First-principles data

| crystal | symmetry | system | functional | remark | result | expt. |
|---|---|---|---|---|---|---|
| V4MnCrAl2 | Pmmm | (2+2) SL | DFT (r2SCAN) | - | cell volume per atom 12.8 Å^3/atom | - |
| Sc2Te3 | R-3 | conduction electrons | HSE06 with spin–orbit coupling | - | highest power factor normalised by the relaxation time at 300 K 26 ×10¹⁰ W/(m K² s); highest power factor normalised by the relaxation time at 600 K 37 ×10¹⁰ W/(m K² s); highest power factor normalised by the relaxation time at 900 K 43 ×10¹⁰ W/(m K² s) | - |
| NiPtCuAl3 | Pmm2 | - | DFT (r2SCAN) | - | unit cell dimension a 4.206 angstrom; lattice parameter b 4.212 angstrom; lattice parameter c 5.400 angstrom; density 6.913 g/cm3; average nearest-neighbor distance ⟨dNN⟩ 2.464 angstrom; shortest bond length from Al to its first coordination sphere 2.476 angstrom | - |
| h-BN | - | carbon–nitrogen complex (C_B–N_B) | PBE0 | - | pairing energy (energy cost of separating the pair) for (C_B–N_B)^{+2} formed from C_B^{+1} + N_B^{+1} -1.58 eV; pairing energy (energy cost of separating the pair) for (C_B–N_B)^{+1} formed from C_B^{+1} + N_B^{0} -0.21 eV; pairing energy (energy cost of separating the pair) for (C_B–N_B)^{0} formed from C_B^{0} + N_B^{0} 0.61 eV | - |
| LaBiOSe2 | P4/nmm | - | HSE06 with spin–orbit coupling | - | undoped conductivity σ along lattice vector a divided by scattering time τ at 300 K 0.0031 ×10¹⁸ per Ω m s; undoped conductivity σ along lattice vector a divided by scattering time τ at 600 K 0.42 ×10¹⁸ per Ω m s; undoped conductivity σ along lattice vector a divided by scattering time τ at 900 K 2.5 ×10¹⁸ per Ω m s | - |
| NaGdCr4S8 | Pmn21 | (010) surface | DFT (r2SCAN) | - | VBM depth below vacuum 4.70 eV | - |
| HgBiSb | I4mm | - | r2SCAN+rVV10 | - | imaginary part of the interband dielectric function at 0.5 eV 61; imaginary part of the interband dielectric function at 0.75 eV 20; imaginary part of the interband dielectric function at 1 eV 9.9; imaginary part of the interband dielectric function at 1.25 eV 16; imaginary part of the interband dielectric function at 1.5 eV 16; imaginary part of the interband dielectric function at 2 eV 24 | - |
| alpha-NaCuPO4 | - | - | DFT (r2SCAN) | - | energy above hull (E_hull) 6 meV/atom; cohesion energy 4.79 eV atom⁻¹; density 3.63 g/cm3 | - |
| ZnCN2 | I-42d | copper substitutional on zinc (Cu_Zn), in equilibrium with the host's decomposition products | r2SCAN with HSE06 band edges | - | defect formation energy at the valence band maximum (q = +1) 2.00 eV; defect formation energy at the valence band maximum (q = 0) 2.58 eV; defect formation energy at the valence band maximum (q = -1) 4.79 eV; defect formation energy at the valence band maximum (q = -3) 15.45 eV | - |
| LiPd | P-6m2 | - | DFT (r2SCAN) | - | per cent change in a-axis length for a unit-cell volume change of 1 per cent 0.26; per cent change in c-axis length for a unit-cell volume change of 1 per cent 0.49 | - |
| NpBr3 | P6_3/m | - | r2SCAN+rVV10 | - | ratio of bulk to shear moduli (K/G) 1.95; longitudinal acoustic velocity 3.02 km s⁻¹; sound velocity vT (shear mode) 1.67 km s⁻¹; mean acoustic wave velocity 1.86 km s⁻¹; TD 178 K; κL,min 0.37 W/(m K) | - |
| 8H-SiC | - | - | r2SCAN+D4 | - | wavenumber of the lowest-lying optical phonon at the Brillouin zone centre (negative if imaginary) 115.0 1/cm; mean clamped-ion dielectric constant 6.576; directionally averaged long-wavelength refractive index 2.564; refractive index difference ne − no 0.031 | SiC (8-layer polytype, P63mc): size of the birefringence = 0.0377 (doped, at 584 nm, interference fringes in a prism); SiC (phase not stated): electronic permittivity = 6.52 (300 K); SiC (wurtzite, P63mc): refractive index = 2.654 |
| CrGeS3 | P2_1/m | - | r2SCAN+rVV10 | - | vibrational free energy at 50 K 42 meV/atom; vibrational free energy at 100 K 40 meV/atom; vibrational free energy at 200 K 27 meV/atom; vibrational free energy at 298 K 4 meV/atom; vibrational free energy at 600 K -107 meV/atom; vibrational free energy at 1000 K -314 meV/atom | - |
| CsWBr6 | R-3m | (0001) plane strained biaxially by +1.5% | SevenNet-l3i5 (machine-learned potential) | - | wavenumber of the lowest-lying optical phonon at the Brillouin zone centre (negative if imaginary) 17.41 1/cm | - |
| BaY2Se4 | Pnma | - | r2SCAN+rVV10 | - | hydrostatic pressure coefficient of the energy gap -47.0 meV/GPa; theoretical dE_g/d ln V 2.65 eV; theoretical volume deformation potential of the minimum direct band gap 2.65 eV; bulk modulus −V(∂P/∂V) 56.3 GPa | - |
| HfTi2S6 | P-31m | - | r2SCAN+rVV10 | without LO-TO splitting | highest optical phonon frequency at Γ 356 1/cm | - |
| Na2NiCl2F2 | C2/m | - | r2SCAN+U | - | magnetic polarization J 0.20 T | - |
| Zr9Zn4O3 | P6_3/mmc | - | DFT (r2SCAN) | - | Zr 4d projected DOS at the Fermi level (states/eV per Zr atom) 0.76; Zn 3d projected DOS at the Fermi level (states/eV per Zn atom) 0.014; O 2p projected DOS at the Fermi level (states/eV per O atom) 0.032 | - |
| orthorhombic CaH2 | - | missing hydrogen atom (v_H), Wyckoff 4c, x = 0.36, y = 0.25, z = 0.43, in the chemical potential limit that most favors the defect | r2SCAN with HSE06 band edges | further charges may be stable | formation energy with the Fermi level at midgap -0.29 eV | - |
| γ-Ca2SiO4 | Pnma | - | r2SCAN+U ΔSCF, scaled to measurement | - | estimated position of the lowest-energy 4f–5d absorption of trivalent cerium 2.63 eV | - |
| C2O2N2Br2 | P2_1/c | - | hybrid DFT (HSE06) | - | theoretical minimum direct energy gap 3.59 eV | - |
| CsBiTe2 | R-3m | - | hybrid DFT (HSE06) | - | theoretical minimum vertical band gap 1.794 eV | - |
| Al6P5As | C222 | - | GFN1-xTB (tight binding) | - | wavenumber of the lowest-lying optical phonon at the Brillouin zone centre (negative if imaginary) 94.05 1/cm | - |
| LaZnSb | P3m1 | - | r2SCAN+rVV10 | - | density of electronic states at εF 0.025 per eV per atom | - |
| thortveitite-type Ca2As2O7 | C2/m | electrons | r2SCAN with spin–orbit coupling | - | thermopower at 900 K for a doping level of 1e+18 cm⁻³ -557 μV K⁻¹; thermopower at 900 K for a doping level of 1e+19 cm⁻³ -360 μV K⁻¹; thermopower at 900 K for a doping level of 1e+20 cm⁻³ -176 μV K⁻¹ | - |
| BaRuIn4 | Pmma | - | DFT (r2SCAN) | - | imaginary part of the interband dielectric function at 0.5 eV 34; imaginary part of the interband dielectric function at 0.75 eV 25; imaginary part of the interband dielectric function at 1 eV 20; imaginary part of the interband dielectric function at 1.25 eV 22; imaginary part of the interband dielectric function at 1.5 eV 25; imaginary part of the interband dielectric function at 2 eV 22 | - |
| RbBaSiO3(OH) | P21 | - | DFT (r2SCAN) | - | shortest H–O distance 1.00 angstrom; shortest Si–O distance 1.62 angstrom; shortest Ba–O distance 2.62 angstrom; shortest Rb–O distance 2.78 angstrom | - |
| InAl3As4 | P-43m | - | DFT (r2SCAN) | - | stiffness coefficient c11 107 GPa; stiffness coefficient c12 53.0 GPa; stiffness coefficient c44 51.8 GPa | - |
| NiSi | Pmmn | - | DFT (r2SCAN) | - | cell volume per atom 11.3 Å^3/atom | NiSi (Pnma): volume = 12.09 Å³/atom (diffraction) |
| SnP | I4mm | - | DFT (r2SCAN) | - | SC gap 0.024 meV; London magnetic penetration depth 31 nm; superconducting coherence length 8700 nm; renormalized Sommerfeld coefficient γ0(1 + λep) 1.6 mJ/(K² mol of formula units); N_↑(EF) + N_↓(EF) 0.24 per eV per atom; unscreened plasma energy ħω_pl 7.4 eV | - |
| CaPdCu4 | F-43m | - | OFR2 | - | formation energy per atom -0.19 eV atom⁻¹ | - |
| tetragonal YOF | - | oxygen-on-fluorine antisite (O_F) | hybrid DFT (HSE06) | further charges may be stable | (0/-1) level relative to the valence band maximum 0.90 eV; (0/-1) level's depth below the conduction band minimum 5.73 eV | - |